DFT results

Calculations on Ru2NbIn(111) (No. 225) (a half-occupied layer of In termination above Ru) with r²SCAN yield a work function of 4.33 eV.
Calculations on WC-type NbN (P-6m2) (+2.4% shear strain between [11-20] and [0001]) with SOGGA yield a lowest Γ-point phonon frequency excluding acoustic modes (imaginary reported as negative) of 511.9 cm-1.
Calculations on MnAsS4 (C2/m) with r2SCAN+rVV10 yield a root mean square displacement (RMSD) of S along the crystallographic a axis at 298 K of 0.098 Å, an rms vibrational amplitude of S in the b direction at 298 K of 0.083 Å and a u_rms,∥c(S, 298 K) of 0.088 Å.
Calculations on YAu2GaAl (No. 129) with r²SCAN yield an unscreened intraband plasma energy of 5.51 eV, a minimum unscreened ħω_p over polarizations of 4.29 eV, an energy of the lowest plasmon mode of 11.92 eV, a plasmonic quality factor −ε1/ε2 at 633 nm of 0.42, an opaque-surface solar absorptance α_sol of 36 % and a fraction of daylight transmitted by a 10-nm-thick film of 32 %.
Calculations on Pu3O8 (Cmc21) with r2SCAN+U yield a ΔE_hull of 186 meV per atom and a volumetric mass density of 8.47 g cm⁻³.
Calculations on TiNb12In3 (Pmmm) with r²SCAN yield a width of the photon-energy range with hyperbolic dispersion of 0.00 eV and an interband ε2 averaged over 800–2500 nm of 57.
With r2SCAN+rVV10, we obtain for realgar (As4S4) (P21/c) a volume of 24.7 A^3/atom. In the lab, As4S4 (P21/c) shows a volume of 24.96 Å³/atom (293 K, diffraction).
With r2SCAN+rVV10, we obtain for Rb3BS3 (No. 14) a bulk modulus K of 18 GPa.
With r²SCAN, we obtain for Ba7In2P2 (Cmmm) a plasma frequency ωp of 1.67 eV, an RMS Fermi velocity of 3.02 ×10⁵ m/s, a λ × ρ0 of 58.2 ×10⁻¹⁶ Ω m², a plasma frequency along the direction where it is lowest of 1.33 eV, a maximum Drude plasma frequency of 2.03 eV and a resistivity–mean free path product along the best axis of 45.0 ×10⁻¹⁶ Ω m².
Calculations on TiTa3 (No. 225) with r²SCAN yield an intermediate-to-maximum principal plasma frequency ratio of 1, a solar absorptivity of a planar surface of 35 %, a visible light transmission (VLT) at 200 nm film thickness of 0.00 %, a plasmonic quality factor −ε1/ε2 at 555 nm of 0.00, a R(555 nm) of 38 % and a polarization-dependent reflectance difference (555 nm) of 0 points.
With r2SCAN+U, we obtain for MnGeO4 (Cmmm) a centroid of the Mn-projected phonon DOS of 353 cm-1, a centroid of the Ge-projected phonon DOS of 275 cm-1 and a centroid of the O-projected phonon DOS of 516 cm-1.
Calculations on a B substitutional complexed with Cu at an interstitial site (B_Si–Cu_i) in diamond cubic silicon (No. 227) with HSE06 (remark: shallow levels aren't counted) yield a q (only stable state) of 0 e.
Calculations on CuMg14ZnO16 (No. 65) with r2SCAN+U yield an enthalpy of formation of -2.81 eV/atom.
Calculations on Rb2(N3)I (No. 127) with r2SCAN and r2SCAN+rVV10 yield an electronic contribution to the dielectric constant of 2.80, a lattice contribution to the static dielectric constant of 2.68, an index of refraction (n) of 1.67, a linear birefringence of 0.122, a reflectivity below the band gap of 0.063 and a clamped-ion polarisability of 13.7 Å³ per formula unit.
Calculations on trirutile Cr2TeO6(001) (a half-occupied layer of TeO2 termination above CrO2) with r2SCAN+U yield a site-projected magnetic moment of the outermost Cr atoms of 1.49 Bohr magnetons.
Calculations on Ba4Nb2TcO12 (No. 160) with HSE06 yield a calculated Eg of 1.54 eV.